First-principles data

Calculations on PtSnTe (Pca2_1) with DFT (r2SCAN) yield a heat of formation of -0.57 eV atom⁻¹.
With DFT (r2SCAN), we obtain for Cs2NaSb (P63/mmc) a heat of formation of -0.56 eV atom⁻¹.
With DFT-PBEsol, we obtain for Li2HfN2 (P-3m1) a heat of formation of -1.27 eV atom⁻¹.
With r2SCAN+U, we obtain for Mn3Fe2GeO8 (R3m) a heat of formation of -1.87 eV atom⁻¹.
With DFT-PBEsol, we obtain for K2CdCl4 (I4/mmm) a heat of formation of -1.60 eV atom⁻¹.
Calculations on NaCl-type thallium monobromide with DFT (r2SCAN) yield a heat of formation of -0.97 eV atom⁻¹. When TlBr (Pm-3m) is measured, the formation enthalpy is -41.2 kcal/mol (298 K).
With r2SCAN+U, we obtain for LiMnO2 (Pmmn) a heat of formation of -2.17 eV atom⁻¹. Measurements on it find a formation enthalpy of -839.4 kJ/mol, or -2.175 eV/atom (powder, 300 K).
With DFT (r2SCAN), we obtain for MgNiSi (Pnma) a heat of formation of -0.43 eV atom⁻¹.
With r2SCAN+rVV10, we obtain for K3MnFeS4 (P2_12_12_1) a heat of formation of -1.25 eV atom⁻¹.
Calculations on InGaAsP3 (P3m1) with PET-OMAD-S (machine-learned potential) yield a heat of formation of -0.04 eV atom⁻¹.
Calculations on Fe4HfN5 (I-4) with DFT (r2SCAN) yield a heat of formation of -0.47 eV atom⁻¹.
With hybrid DFT (HSE06), we obtain for CoU2O6 (P321) a heat of formation of -3.13 eV atom⁻¹.
With DFT-PBEsol, we obtain for Ca2MgNi3N3 (P42/mmc) a heat of formation of -0.64 eV atom⁻¹.
With SCAN, we obtain for LuAsO3 (R-3c) (remark: doubtful: it includes the strain energy of another functional's geometry) a heat of formation of -2.20 eV atom⁻¹.
With DFT (r2SCAN), we obtain for Zr2Ni (I4/mcm) a heat of formation of -0.31 eV atom⁻¹. In experiments on it, the formation enthalpy is -93.61 kJ/mol (298 K, direct synthesis calorimetry).
With DFT (r2SCAN), we obtain for YOs3B2 (P6/mmm) a heat of formation of -0.37 eV atom⁻¹.
Calculations on BeF2 (beryllium difluoride) (Cc) with r2SCAN+rVV10 yield a heat of formation of -3.50 eV atom⁻¹. Experimentally, BeF2 (phase not stated) has a formation enthalpy of -1014 kJ/mol, or -3.503 eV/atom (298 K).
Calculations on TiNbCSe (P-3m1) with DFT-PBE yield a heat of formation of -0.87 eV atom⁻¹.
With DFT (r2SCAN), we obtain for FeNiSb2 (P-3m1) a heat of formation of -0.05 eV atom⁻¹.
With DFT-PBE, we obtain for La2Pt2Sn (P4/mbm) a heat of formation of -1.10 eV atom⁻¹.
With r2SCAN+rVV10, we obtain for CsAuSe (Cmcm) a heat of formation of -0.86 eV atom⁻¹.
Calculations on Ca2NiRhH6 (Fm-3m) with DFT-PBEsol yield a heat of formation of -0.61 eV atom⁻¹.
Calculations on Ba3Mn5O8 (P1) with r2SCAN+U yield a heat of formation of -2.28 eV atom⁻¹.
Calculations on PrAu2Si2 (I4/mmm) with DFT (r2SCAN) yield a heat of formation of -0.66 eV atom⁻¹.